{"compound": "titanite-type CaAlSiO4F", "system": "La substitutional on Ca", "method": "r²SCAN with HSE06 band edges", "remark": "further charges may be stable", "unpaired electron number in the q = +1 state": 0.00, "unpaired electron number in the q = 0 state": 1}
{"compound": "4H-tin(IV) sulfide", "system": "sheared by +3.6% between the [0001] and [1-100] axes", "method": "HSE06+D3", "frequency of the lowest Γ-point optical mode (negative values denote imaginary frequencies) [cm-1]": 20.16}
{"compound": "C13H14F3NO3", "space_group": "P21", "method": "r²SCAN+rVV10 shifted to the HSE06 gap", "n (λ = 589 nm, E at 25° to a)": 1.60, "refractive index for 589 nm light polarised parallel to the b-axis": 1.67, "n(589 nm) at 38° from c": 1.71}
{"compound": "Ba4TiRuO8", "space_group": "Cmmm", "system": "-1.5% uniaxial strain along [010], other dimensions held", "method": "MACE-MPA-0 (machine-learned potential)", "strain-induced change in total energy [meV/atom]": 1.991, "uniaxial tensile stress (negative in compression) [GPa]": -2.755}
{"compound": "Sn deposited on AlGaAs2(110)", "method": "r2SCAN", "specific interfacial energy [J/m²]": 0.59}
{"compound": "MgPd2In3", "space_group": "P6/mmm, no. 191", "method": "HSE06", "computed Eg [eV]": 0.00}
{"compound": "ScRh2Zn", "space_group": "P4/mmm, no. 123", "method": "r2SCAN", "average Bader volume per Sc atom [Å3]": 9.7, "average Bader volume per Rh atom [Å3]": 19.1, "average Bader volume per Zn atom [Å3]": 11.4}
{"compound": "LaCoN3", "space_group": "P-1, no. 2", "method": "r²SCAN and HSE06", "electronic contribution to the dielectric constant": 7.77, "phonon contribution to the static permittivity": 13.9, "optical index n": 2.79, "birefringence magnitude": 1.229, "sub-bandgap reflectance": 0.223, "αel [Å³ per formula unit]": 12.8}
{"compound": "Hg2ZnSe3", "space_group": "Cc, no. 9", "method": "r²SCAN + spin-orbit coupling", "remark": "The undoped crystal's own electrons and holes change the coefficient by 10 μV/K or more up to 10¹⁹ per cm³ at 300 K, up to 10²⁰ at 600 K and up to 10²⁰ at 900 K, and the second set's often at heavier doping and lower temperature too. Those values, of which some even have their sign reversed, hang on the gap, and on giving electrons and holes the same relaxation time. r2SCAN usually makes a gap too narrow. HSE06 gives these bands a gap of 0.47 eV", "Seebeck coefficient at zero doping and T = 300 K [μV/K]": -73, "Seebeck coefficient at zero doping and T = 600 K [μV/K]": -75, "Seebeck coefficient at zero doping and T = 900 K [μV/K]": -71}
{"compound": "PbReO4F", "space_group": "P-1, no. 2", "method": "r²SCAN+rVV10", "computed Eg [eV]": 3.63}
{"compound": "Rb2BaHg2S4", "space_group": "C2/m, no. 12", "method": "r²SCAN+rVV10", "volume [Å³/atom]": 29.7}
{"compound": "amorphous 60.3SnO2–28.2In2O3–11.5WO3 (mol%)", "method": "r²SCAN+rVV10", "remark": "a learned potential made the glass", "mass density ρm [g/cc]": 6.73}
{"compound": "FeRuS2", "space_group": "P-4m2", "method": "HSE06", "computed Eg [eV]": 0.00}
{"compound": "K2AgSb3O9", "space_group": "Pn-3", "system": "Sb on Ag's site, in the growth that favours it most", "method": "r²SCAN with HSE06 band edges", "remark": "further charges may be stable", "formation energy at the VBM for charge state +2 [eV]": -1.11, "formation energy at the VBM for charge state +1 [eV]": 0.36}
{"compound": "AlOBr (aluminium oxybromide)", "space_group": "Pca2_1, no. 29", "method": "HSE06", "computed Eg (direct) [eV]": 4.38, "computed band gap with SOC [eV]": 4.30}
{"compound": "NiPt", "space_group": "Cm, no. 8", "measured": "Ni0.5Pt0.5 (alloy, Fm-3m): saturation moment per atom 0.22 μB (average moment per atom)", "method": "r2SCAN", "net magnetic moment μ [Bohr magnetons per atom]": 0.61}